Within r²SCAN+rVV10, Li6CuIn12 (R-3) is found to have a width of the hyperbolic range of photon energy of 0.00 eV, a chroma C* of 1, a lightness L* of 92, a redness a* of 0.00, a yellowness b* of 1 and a least plasma energy over polarisations of 4.79 eV.

The Ni_Co defect in CoSi4 (I4/mmm) (1-in-5 replacement) was studied in DFT (PBEsol), where its density of states within about 0.4 eV of the Fermi level equals 0.307 states/eV per atom.

N3O4Ti5 (C2/m) was studied in r2SCAN meta-GGA, where its formation energy equals -2.58 eV per atom.

As measured, FeInO3 (P63/mmc) has a volume of 11.67 Å³/atom (296 K, diffraction). Within r²SCAN+U, hexagonal FeInO3 (P63/mmc) is found to have a volume of 11.8 Å³ per atom.

Al2In3P2Sb3 (R3m) (+2.4% [1-100] uniaxial strain) was studied in DFT (PBEsol), where its calculated band gap equals 0.00 eV.

Within r2SCAN meta-GGA, Al11Hf5 (P4mm) is found to have an interband ε2 (3 eV) of 19 and an interband ε2 (5 eV) of 12.

CHfZr (P3m1) was studied in r2SCAN meta-GGA, where its field gradient Vzz (Hf) equals 4.02 ×10²¹ V/m², its field gradient's asymmetry (Hf) equals 0.00, its quadrupole coupling size (Hf) equals 328 MHz, its highest NQR line (Hf) equals 70.3 MHz, its field gradient Vzz (Zr) equals 0.98 ×10²¹ V/m² and its field gradient's asymmetry (Zr) equals 0.00.

MnO6Sr2Ta (P21/c) was studied in r²SCAN+U, where its rms displacement at 298 K (Ta, a) equals 0.054 Å, its rms displacement at 298 K (Ta, b) equals 0.053 Å, its rms displacement at 298 K (Ta, c) equals 0.055 Å, its rms displacement at 298 K (O, a) equals 0.087 Å, its rms displacement at 298 K (O, b) equals 0.090 Å and its rms displacement at 298 K (O, c) equals 0.093 Å.